DFT results

zircon-type samarium arsenate | r²SCAN | As–O nearest-neighbor distance 1.69 Å | Sm–O nearest-neighbor distance 2.37 Å
Cr3PtN (space group P-4m2, tetragonal) | HSE12 | net spin moment 0.00 μ_B/atom
CeRhGe (space group Pnma, orthorhombic) | r²SCAN | 5d orbital population per Ce atom (occupied states) 2.3 | occupied Ce 5d band center relative to the Fermi level -2.59 eV | 4f orbital population per Ce atom (occupied states) 1.1 | occupied Ce 4f band center relative to the Fermi level -0.52 eV | 4d orbital population per Rh atom (occupied states) 8.3 | occupied Rh 4d band center relative to the Fermi level -2.63 eV
SrNiZn (space group P-6m2, hexagonal) | r²SCAN | imaginary dielectric function ε2 (interband only) at 0.5 eV 55 | imaginary dielectric function ε2 (interband only) at 0.75 eV 14 | imaginary dielectric function ε2 (interband only) at 1 eV 20 | imaginary dielectric function ε2 (interband only) at 1.25 eV 22 | imaginary dielectric function ε2 (interband only) at 1.5 eV 19 | imaginary dielectric function ε2 (interband only) at 2 eV 15
TaRuPt2 (space group P4/mmm, tetragonal) | r²SCAN | absolute value of eQV_zz/h at the ruthenium nucleus 35.4 MHz | highest pure quadrupole resonance frequency of ruthenium 10.6 MHz
MnZrF6·5H2O (space group C2, monoclinic) | r2SCAN+U+rVV10 and HSE06 | elastic constant C46 0.4 GPa
Co3Cu (space group Pmmn) | GGA-PBEsol | V/N 10.6 Å³/atom
CdZn2S3 (space group Imm2, orthorhombic), (100) facet, 9.7 Å thick layer | rev-vdW-DF2 | E_vac − E_VBM 6.09 eV
Sr4PtAg3 (space group Pmm2, orthorhombic) | r²SCAN | Sr 4d contribution to N(EF) in states per eV per Sr atom 0.54 | Pt 5d contribution to N(EF) in states per eV per Pt atom 0.13 | Ag 4d contribution to N(EF) in states per eV per Ag atom 0.026
BaHf2N3 (space group P-3m1) | GGA-PBEsol | V/N 13.8 Å³/atom
La3Mn2Si2N3 (space group I4/mmm) | r²SCAN | Si–N nearest-neighbor distance 1.76 Å | Mn–Si nearest-neighbor distance 2.41 Å | La–N nearest-neighbor distance 2.47 Å
ScTiCu4In2 (space group P4/mmm, tetragonal) | r²SCAN | enthalpy of formation -0.27 eV per atom
Ag6MgS4 (space group P42/nmc) | r²SCAN | absolute value of eQV_zz/h at the sulfur nucleus 5.52 MHz | highest pure quadrupole resonance frequency of sulfur 2.85 MHz
chalcopyrite silver gallium selenide (space group I-42d, tetragonal), T = 300 K | r²SCAN | κ_lat 0.83 W/(m K) | isotopically pure κph 0.83 W/(m K) | lattice thermal conductivity at a crystallite size of 100 nm 0.66 W/(m K) | lattice contribution to the thermal diffusivity 0.52 mm²/s | volumetric heat capacity at constant volume 1.59 MJ/(m³ K) | heat-capacity-weighted phonon–phonon linewidth in per cent of frequency 5.1; vs measured: thermal conductivity 1.2 W/(m K) (295 K)
GeAs4Se7 (space group P-3m1) | HSE | theoretical band gap Eg 0.74 eV
magnesium acetylide (space group P42/mnm, tetragonal), ε_biax = +0.75% in the (110) plane | r²SCAN | electron effective mass m* 0.43 m₀
LaSb3 (space group Pm-3m, cubic) | r2SCAN+rVV10 | V/N 27.9 Å³/atom
Ba2SrSc2O6 (space group I4/mmm, tetragonal), n-type conduction | r2SCAN+SOC | absolute Seebeck coefficient S(T = 900 K) at doping level N = 1e+18 cm⁻³ -660 μV K⁻¹ | absolute Seebeck coefficient S(T = 900 K) at doping level N = 1e+19 cm⁻³ -462 μV K⁻¹ | absolute Seebeck coefficient S(T = 900 K) at doping level N = 1e+20 cm⁻³ -264 μV K⁻¹ | absolute Seebeck coefficient S(T = 900 K) at doping level N = 1e+21 cm⁻³ -79 μV K⁻¹
Li3TlRh2O6 (space group C2/m, monoclinic) | r²SCAN | 2p orbital population per O atom (occupied states) 5.0 | centre of gravity of the occupied O 2p states with respect to the top of the valence band -3.85 eV
Rb2Si4O9 (space group P63/m, hexagonal) | r²SCAN | net spin moment 0.00 μ_B/atom
KAuH3 (space group I4/mmm, tetragonal) | DFT-LDA (remark: doubtful) | electron effective mass m* 0.23 m₀
Cd2SeTe (space group R3m) | OFR2 | V/N 31.1 Å³/atom
Ra2MgCl6 (space group P21/c) | r2SCAN+rVV10 | root-mean-square displacement of Ra along one axis at 298 K 0.140 Å | root-mean-square displacement of Mg along one axis at 298 K 0.119 Å | root-mean-square displacement of Cl along one axis at 298 K 0.141 Å
RbLu(SeO4)2 (space group P-3, trigonal) | r²SCAN | E_hull 0.0 meV per atom | energy of cohesion 4.42 eV per atom | theoretical density 4.35 g/cm3
bismuth niobate (space group Pnna, orthorhombic), Ni_i center | r2SCAN, against HSE06's band edges | donor energy level below the bottom of the conduction band 0.88 eV | acceptor charge transition level referenced to the VBM 3.63 eV | trap depth of the deepest defect level, relative to the nearest band edge 1.77 eV
BaSeF (space group C2/m, monoclinic) | HSE | theoretical minimum direct band gap 2.98 eV
SrAuP (space group Cmc21, orthorhombic) | r²SCAN | theoretical smallest valence-to-conduction band gap at the same k-point 0.394 eV
body-centered orthorhombic beryllium hydride, hole carriers | HSE06+SOC | absolute Seebeck coefficient S(T = 900 K) at doping level N = 1e+18 cm⁻³ 798 μV K⁻¹ | absolute Seebeck coefficient S(T = 900 K) at doping level N = 1e+19 cm⁻³ 600 μV K⁻¹ | absolute Seebeck coefficient S(T = 900 K) at doping level N = 1e+20 cm⁻³ 402 μV K⁻¹ | absolute Seebeck coefficient S(T = 900 K) at doping level N = 1e+21 cm⁻³ 209 μV K⁻¹
rock salt-type TaN(001) covered by Ag(111) | r2SCAN+rVV10 | interfacial distance 2.64 Å
CaYIr6B4 (space group Pmmm, orthorhombic) | r²SCAN | electric field gradient (EFG) Vzz at calcium nuclei 4.41 ×10²¹ V/m² | (Vxx − Vyy)/Vzz at the Ca site 0.10 | absolute value of eQV_zz/h at the calcium nucleus 4.35 MHz | highest pure quadrupole resonance frequency of calcium 0.931 MHz | electric field gradient (EFG) Vzz at yttrium nuclei 10.7 ×10²¹ V/m² | (Vxx − Vyy)/Vzz at the Y site 0.11
KYO2 (space group R-3m, rhombohedral), hole carriers | HSE06+SOC | absolute Seebeck coefficient S(T = 900 K) at doping level N = 1e+18 cm⁻³ 898 μV K⁻¹ | absolute Seebeck coefficient S(T = 900 K) at doping level N = 1e+19 cm⁻³ 700 μV K⁻¹ | absolute Seebeck coefficient S(T = 900 K) at doping level N = 1e+20 cm⁻³ 502 μV K⁻¹ | absolute Seebeck coefficient S(T = 900 K) at doping level N = 1e+21 cm⁻³ 306 μV K⁻¹
SrZrO3 (space group Pnma), Nb on Zr's site | HSE | free-to-bound emission linewidth at 300 K (hole capture in charge state 0) 0.71 eV